Computed values

Crystal & Space group & Case & Theory & Remark & Result & experimental value \\
\hline
monoclinic Mo$_3$S$_2$SeTe$_3$ & No. 8 & at 4 GPa & SCAN+rVV10 & - & calculated direct band gap 0.999 eV & - \\
ZrF4 & P21/c & (001) surface, 11.5 Å film & sX-LDA & - & calculated direct band gap 7.162 eV & - \\
delafossite ScCuO2 & R-3m & +1% biaxial strain in the (11-20) plane & hybrid DFT (HSE06) & - & calculated direct band gap 3.693 eV; strain energy per atom 2.679 meV atom⁻¹; mean in-plane normal stress in the tension-positive convention 3.318 GPa & unstrained ScCuO2 (3-layer polytype, R-3m): optical gap = 3.88 eV (powder, UV-vis absorption spectra) \\
triclinic C$_{10}$H$_{10}$Au$_2$Cl$_2$N$_2$S$_2$ & No. 2 & - & B1WC & - & calculated direct band gap 3.221 eV & - \\
hexagonal AlLuO$_3$ & No. 187 & - & hybrid DFT (HSE06) & - & calculated direct band gap 4.455 eV & - \\
triclinic C$_{20}$H$_{16}$ & No. 2 & at 4.5 GPa & r²SCAN+D3(BJ) & - & calculated direct band gap 2.819 eV & - \\
trigonal Ti$_4$PtSe$_{10}$ & No. 164 & - & HSE06+D3(BJ) & doubtful & calculated direct band gap 0.730 eV & - \\
orthorhombic Cs$_2$AgVS$_4$(010) slab & No. 70 & 17.4 Å film & HISS & - & calculated direct band gap 2.371 eV & - \\
cubic ZrSiO$_4$ & No. 216 & - & r²SCANh & - & calculated direct band gap 6.236 eV & - \\
tetragonal TiSiO$_4$ & No. 88 & - & QSGW & - & calculated direct band gap 5.290 eV & - \\
MgCd5S3Te3 & P3m1 & on the lattice of MgZn5S3Te3 & DFT (r2SCAN) & - & calculated direct band gap 0.608 eV & - \\
PbGe3Se2Te2 & Cm & - & HISS & - & calculated direct band gap 1.245 eV; directional harmonic mean hole mass ⟨1/m$_h$*⟩⁻¹ 0.306 m₀ & - \\
InGaN2 & I-42d & -0.5% biaxial strain in the (001) plane & hybrid DFT (HSE06) & - & calculated direct band gap 1.552 eV & In0.5Ga0.5N (alloy, wurtzite, P63mc): band gap = 1.75 eV (film, 295 K, optical absorption) \\
triclinic ZnGa$_2$STe$_2$Se & No. 1 & +0.8% biaxial strain in the (100) plane & r²SCAN0 & - & calculated direct band gap 2.684 eV & - \\
orthorhombic LaBrI$_2$ & No. 63 & - & r²SCAN+D3(BJ) & - & calculated direct band gap 2.800 eV & - \\
monoclinic Y$_2$BiSbSe$_6$ & No. 6 & - & hybrid DFT (HSE06) & - & calculated direct band gap 1.356 eV & - \\
Th2S2SeH2 & R-3m & sheet, 1 layer & HSEsol & - & calculated direct band gap 3.818 eV; directional harmonic mean hole mass ⟨1/m$_h$*⟩⁻¹ 0.821 m₀ & - \\
rhombohedral KLi$_2$Cu$_3$P$_2$ & No. 166 & - & WC & - & calculated direct band gap 0.204 eV & - \\
trigonal In$_3$Al$_3$P$_5$As & No. 156 & - & hybrid DFT (HSE06) & - & calculated direct band gap 1.685 eV & - \\
NaBC & P63/mmc & -3% biaxial strain in the (0001) plane & hybrid DFT (HSE06) & - & calculated direct band gap 1.514 eV & - \\
LuScN2 & R3m & - & hybrid DFT (HSE06) & - & calculated direct band gap 1.644 eV & - \\
ZnAl$_2$O$_4$ spinel & No. 227 & -2% biaxial strain in the (110) plane & DFT (PBEsol) & - & calculated direct band gap 4.021 eV & - \\
tetragonal ordered Ga$_{0.5}$Al$_{0.5}$Bi(110) slab & No. 122 & 4.5 Å film & HSE12 & - & calculated direct band gap 1.873 eV & - \\
trigonal InAl$_2$P$_3$ & No. 156 & at 3 GPa & hybrid DFT (HSE06) & - & calculated direct band gap 2.956 eV & - \\